r2SCAN+DMFT at 600 K with U = 8 eV, paramagnetic predicts that MgO₃V [Cmcm] (u: 8.0, double counting: following, kelvin: 600) has a paramagnet's largest lasting local moment along one axis by DMFT of 1.01 μB and a largest instantaneous local moment along one axis by DMFT of 1.56 μB.
DFT (r2SCAN) predicts that wurtzite GaP has a density of 4.13 g/cm³, an energy above competing phases of 10 meV/atom and a cohesive energy of 3.63 eV/atom. Measurements on GaP (F-43m) find a density of 4.13 g/cm³ (theoretical density). Measurements on GaP (sphalerite, F-43m) find a cohesive energy of 3.69 eV per atom (298 K, atomization enthalpy, mass spectroscopy).
r2SCAN with HSE06 band edges predicts that Ni₂Si/Si(110), with segregated Bi (remark: this method failed its lab check) has an electron barrier of 0.34 eV and a hole barrier of 0.78 eV.
hybrid DFT (HSE06) gives SSe₂Sr₆Te₃ [C2/m] an electronic permittivity of 4.96, a refractive index of 2.23, a birefringence of 0.012, a reflectance below the gap of 0.145 and an electronic polarisability of 53.8 Å³ per formula unit.
Stillinger-Weber (force field) gives Cd₃HgS₂Te₂ [P3m1] (uniaxially strained by +1% along [0001]) a lowest optical phonon at the zone centre (negative if imaginary) of 36.34 cm⁻¹.
DFT (r2SCAN) predicts that a Teᵢ[0] center in In₃La₂Te₆Y [C2/m] (pure-element reservoirs, 36-atom supercell) has a formation energy of 1.14 eV.
hybrid DFT (HSE06) gives Si on Al's site in InAlAs2 [R3m] a transition level above valence band (+1/0) of 1.38 eV and a transition level below conduction band (+1/0) of 0.00 eV.
r2SCAN + SOC gives holes in Ag2CuSbSe4 [I-42m] (remark: The undoped crystal's own electrons and holes change the coefficient by 10 μV/K or more up to 10²⁰ per cm³ at 300 K, up to 10²¹ at 600 K and up to 10²¹ at 900 K, and the second set's often at heavier doping and lower temperature too. Those values hang on the overlap, and on giving electrons and holes the same relaxation time. r2SCAN can close a real gap) a Seebeck coefficient at 300 K (doping 1e+18 per cm³) of 13 μV/K, a Seebeck coefficient at 300 K (doping 1e+19 per cm³) of 14 μV/K, a Seebeck coefficient at 300 K (doping 1e+20 per cm³) of 19 μV/K and a Seebeck coefficient at 300 K (doping 1e+21 per cm³) of 46 μV/K.
DFT (r2SCAN) gives Ag₅CaIn₇ [Imm2] a states at the Fermi level of 0.29 per eV per atom.
DFT (PBEsol) gives RbGaTe2 [I-42d] a bulk modulus of 19 GPa.
hybrid DFT (HSE06) gives Cl₆HgKNaPb [R3] an electron effective mass of 0.62 m_e.
DFT (r2SCAN) gives O₆Sr₃TiY [R3̄c] a magnetic moment of 0.00 μB/atom.
hybrid DFT (HSE06) predicts that the N(Ge)-As(Ge) associate in Ge has a binding energy (positive if they attract) (Fermi level at the valence band's top) of 0.49 eV, a binding energy (positive if they attract) (Fermi level at mid-gap) of 1.17 eV, a binding energy (positive if they attract) (Fermi level at the conduction band's bottom) of 1.17 eV and a binding energy (positive if they attract) (between neutral defects) of 1.54 eV.
hybrid DFT (HSE06) predicts that a S(O) center (site 2 of 4) in FeNbO₄ [C2/m] (1/24 substitution) (remark: not the ground state) has a calculated widest gap near the Fermi level of 2.223 eV, a calculated gap between filled and empty levels of 2.223 eV, a net spin moment of the cell of 30 μB and a largest spin moment on one atom of 4.158 μB. Experiment gives undoped FeNbO4 (alloy, Pbcn) a band gap of 2.08 eV (photoelectrochemical spectral response).
r2SCAN + SOC predicts that CrMnPd4Ga2 [P4/mmm] has an orbital moments (spins along c, Pd) of 0.002 μB and an orbital moments (spins along a, Pd) of 0.003 μB.
G0W0 from r2SCAN predicts that Bi₂Rh₃S₂ [C2/m] has a lifetime of electrons at 2 eV by G0W0 of 6.7 fs, an inelastic mean free path of electrons at 2 eV by G0W0 of 2.5 nm, an inelastic mean free path of electrons at 5 eV by G0W0 of 1.87 nm, a lifetime of holes at 2 eV by G0W0 of 4.2 fs and an inelastic mean free path of holes at 2 eV by G0W0 of 0.6 nm.
PET-OMat-S (machine-learned potential) gives Co₂Si₃W [P4̄m2] an elastic constant C44 of 83.01 GPa, a Poisson's ratio (Hill average) of 0.315, a longitudinal speed of sound in a polycrystal of 6.305 km/s, a transverse speed of sound in a polycrystal of 3.276 km/s and an elastic Debye temperature of 456.5 K.
r2SCAN+U gives TbCoO3 [Pnma] (remark: 4f levels left out) a gap slope with pressure of 4.5 meV/GPa, a calculated gap slope with log volume of -1.00 eV, a calculated least direct gap slope with log volume of -0.79 eV and a hydrostatic bulk modulus of 220 GPa.
DFT (r2SCAN) gives Ba₃Ga₃Zn₂ [Cmcm] a volume of 28.7 Å³/atom.
hybrid DFT (HSE06) gives Al₄AsInN₄ [I4̄] a volume of 13.2 Å³/atom.
DFT (r2SCAN) gives CaO₆PtSr₃ [R3̄c] a rms displacement along one axis at 298 K (Sr) of 0.076 Å, a rms displacement along one axis at 298 K (Ca) of 0.072 Å, a rms displacement along one axis at 298 K (Pt) of 0.054 Å and a rms displacement along one axis at 298 K (O) of 0.082 Å.
DFT (r2SCAN) gives Sc₅Si₆ [Cmmm] a formation energy of -0.76 eV/atom.
DFT (r2SCAN) gives Pd₂RhTe₄ [C2/m] a states at Fermi level with spin-orbit coupling of 0.49 per eV per atom.
DFT (PBEsol) gives HfO₄Sn [Pmmm] (cell parameters taken from SnGeO₄) a lowest optical phonon at the zone centre (negative if imaginary) of -145.3 cm⁻¹.
r2SCAN + SOC gives electrons in BBe₂F₂KO₃ [R32] a Seebeck coefficient at 300 K (doping 1e+18 per cm³) of -425 μV/K, a Seebeck coefficient at 300 K (doping 1e+19 per cm³) of -233 μV/K and a Seebeck coefficient at 300 K (doping 1e+20 per cm³) of -79 μV/K.
r2SCAN with HSE06 band edges predicts that a F(O) center in baghdadite (Ca₃O₉Si₂Zr) (on the 4e position, fractional coordinates 0.34, 0.61, 0.02) has a transition level above valence band (+1/0) of 5.31 eV, a transition level below conduction band (+1/0) of 1.02 eV, a transition level above valence band (0/-1) of 5.95 eV and a transition level below conduction band (0/-1) of 0.39 eV.
hybrid DFT (HSE06) predicts that β-CSi (at the r2SCAN geometry) (remark: on the structure from r²SCAN, of the electrons alone, at long wavelengths) has a refractive index of 2.53 and a birefringence of 0.000. Experimentally, it has a refractive index of 2.65 (cubic, at 589 nm). Experimentally, CSi (moissanite, P63mc) has a size of the birefringence of 0.043 (synthetic).
DFT (r2SCAN) predicts that Co₄Mo₂TaTi [P4̄m2] has a density of states within about 0.2 eV of the Fermi level of 0.985 states/eV per atom.
r2SCAN shifted to the HSE06 gap gives Ag₂O₃ [Fdd2] a refractive index at 589 nm (along a) of 4.03, a refractive index at 589 nm (along b) of 3.96 and a refractive index at 589 nm (along c) of 3.67.
hybrid DFT (HSE06) gives GeNiS₃ [Amm2] a calculated band gap of 2.02 eV.
r2SCAN+rVV10 gives GdYH2Br4 [P-6m2] a Curie Weiss temperature of -18 K.
hybrid DFT (HSE06) gives AgCl₉Mn₂Tl₃ [P3̄m1] a sizes of the largest moments within atomic spheres (Mn) of 4.28 μB and a sizes of the largest moments within atomic spheres (Ag) of 0.17 μB.